Computed values

Calculations on cubic Ca3PCl3 (600 K) with r²SCAN+rVV10 yield a cubic-to-harmonic force ratio in percent at classical thermal displacements of 26, a 4ph percentage of the scattering rate of heat-carrying modes of 38 and a percentage of lattice thermal conductivity from wave-like tunnelling of 14.

With r2SCAN meta-GGA, we obtain for Ag3Cl2F [I4/mmm] a shear elastic modulus of 5 GPa and an elastic modulus (E) of 13 GPa.

With PET-OMat-S (machine-learned potential), we obtain for hexagonal MnAl5 [P-62m, #189] (+0.5% (0001) biaxial strain) a lowest zone-center optical phonon frequency (negative if imaginary) of 118.8 cm⁻¹.

Calculations on orthorhombic LiLaGe2 [Pnma, #62] with HSE06 + SOC yield a Seebeck coefficient S (undoped, DOS scattering, 300 K) of 5 uV/K, a Seebeck coefficient S (undoped, DOS scattering, 600 K) of -3 uV/K and a Seebeck coefficient S (undoped, DOS scattering, 900 K) of -8 uV/K.

Calculations on hexagonal Ti3Ir2Sn3 [P-62m, #189] with r2SCAN meta-GGA yield an electron occupation of the 3d subshell per titanium atom of 2.9, an occupied Ti 3d band center relative to the Fermi level of -2.21 eV, an electron occupation of the 5d subshell per iridium atom of 8.0, an occupied Ir 5d band center relative to the Fermi level of -3.23 eV, an electron occupation of the 5s subshell per tin atom of 1.4 and an occupied Sn 5s band center relative to the Fermi level of -8.15 eV.

With r2SCAN meta-GGA, we obtain for Th2MnCoC2H2 [P42/mnm] a heat of formation of -0.35 eV per atom.

With HSE06 + SOC, we obtain for positive charge carriers (holes) in cubic YRhTe [F-43m, #216] a Seebeck coefficient S at T = 300 K and doping concentration 1e+18 cm⁻³ of 361 uV/K, a Seebeck coefficient S at T = 300 K and doping concentration 1e+19 cm⁻³ of 180 uV/K and a Seebeck coefficient S at T = 300 K and doping concentration 1e+20 cm⁻³ of 64 uV/K.

Calculations on the (11-20) face of hexagonal MgCr6P4 [P-6m2, #187] (outermost layer P, subsurface 2 Cr) with r2SCAN meta-GGA yield a local moment on the chromium atoms nearest the surface of 3.20 Bohr magnetons.

With r2SCAN meta-GGA, we obtain for the (001) face of monoclinic CsTlZnSiTe4 [C2/c, #15] a surface energy of 0.08 J/m^2.

With r²SCAN+rVV10, we obtain for amorphous C61B39 at 3.122 g/cm³ (remark: a learned potential made the glass; the glass is under strong stress) a harmonic specific heat at 500 K of 1.37 J/(g K) and a harmonic specific heat at 600 K of 1.55 J/(g K).

With r2SCAN meta-GGA, we obtain for CaPdSn6 [Amm2] an electron occupation of the 4d subshell per palladium atom of 9.3, an occupied Pd 4d band center relative to the Fermi level of -3.43 eV, an electron occupation of the 5s subshell per tin atom of 1.6, an occupied Sn 5s band center relative to the Fermi level of -6.84 eV, an electron occupation of the 5p subshell per tin atom of 2.6 and an occupied Sn 5p band center relative to the Fermi level of -3.12 eV.

Calculations on positive charge carriers (holes) in monoclinic SrBiO3 [P21/c, #14] with r²SCAN + SOC (remark: The undoped crystal's own electrons and holes change the coefficient by 10 μV/K or more up to 10¹⁸ per cm³ at 600 K and up to 10¹⁹ at 900 K, and the second set's often at heavier doping and lower temperature too. Those values, of which some even have their sign reversed, hang on the gap, and on giving electrons and holes the same relaxation time. r2SCAN usually makes a gap too narrow. HSE06 gives these bands a gap of 1.06 eV) yield a Seebeck coefficient S at T = 900 K and doping concentration 1e+18 cm⁻³ of -80 uV/K, a Seebeck coefficient S at T = 900 K and doping concentration 1e+19 cm⁻³ of 326 uV/K, a Seebeck coefficient S at T = 900 K and doping concentration 1e+20 cm⁻³ of 347 uV/K and a Seebeck coefficient S at T = 900 K and doping concentration 1e+21 cm⁻³ of 153 uV/K.

With r²SCAN+U+rVV10 and HSE06, we obtain for monoclinic CsWCl6 [C2/c, #15] a high-frequency dielectric constant of 3.46, an ionic part of the relative permittivity of 2.88, a RI of 1.86, a linear birefringence of 0.035, a normal-incidence reflectivity from ε∞ of 0.091 and an electronic dipole polarizability of 24.0 Å³ per formula unit.

Calculations on iron at the strontium position (Fe_Sr) in NaCl-type SrTe (defect formation energy minimized over growth conditions) with r²SCAN+rVV10 with HSE06 band edges yield a ΔHf (EF = E_VBM + Eg/2) of 1.70 eV.

With r2SCAN meta-GGA, we obtain for trigonal Ac3NpP2N8 [P-3m1, #164] a Vzz at the P nucleus of -4.32 ×10²¹ V/m² and a η of the EFG at P of 0.00.

With r2SCAN meta-GGA, we obtain for tetragonal MgZrTi2N [P4/mmm, #123] a wavelength of the reflectance dip of 450 nm and a reflectivity at the bottom of the spectral dip of 48 %.

Calculations on cubic MoMnIrSi [F-43m, #216] with r²SCAN + SOC yield a magnetic polarization J (spin only) of 0.45 T.

Calculations on interstitial hydrogen (H_i) in stannite Cu2HgSnTe4 with r²SCAN+rVV10 with HSE06 band edges yield a (+/0) donor level above the valence band of 0.38 eV and a (+/0) donor level below the conduction band of 0.01 eV.

Calculations on C12H15NO4 [P-1] with r²SCAN+rVV10 yield an elastic stiffness constant C44 of 10.3 GPa, an elastic stiffness constant C55 of 2.6 GPa, an elastic stiffness constant C66 of 2.0 GPa, an elastic stiffness constant C14 of 0.3 GPa, an elastic stiffness constant C15 of 0.3 GPa and an elastic stiffness constant C16 of 0.1 GPa.

Calculations on Pm-3n Mo3Ge(110) grown on P-4m2 InGaSb2(112) [zincblende (110)] with r²SCAN+rVV10 yield a shortest film–substrate distance of 2.64 Å and an interface dipole potential step ΔV of -0.37 eV.

Calculations on tetragonal TiCu4 [I4/m, #87] with mBEEF (remark: doubtful: it includes the strain energy of another functional's geometry) yield a heat of formation of -0.11 eV per atom. Measurements on TiCu4 (Pnma) find a formation enthalpy of -27.65 kJ/mol (calorimetry).

Calculations on hexagonal GdReH9 [P63/mmc, #194] with r2SCAN meta-GGA yield a Gd spin moment magnitude (with SOC) of 6.86 Bohr magnetons.

Calculations on FeIrAl2 [Fm-3m] with r2SCAN meta-GGA yield a spin-wave bandwidth of 219 meV.

With HSE06 hybrid DFT, we obtain for tetragonal Ag3InAl2Se6 [I-4, #82] (at 6 GPa) a theoretical direct gap Eg,dir of 2.026 eV.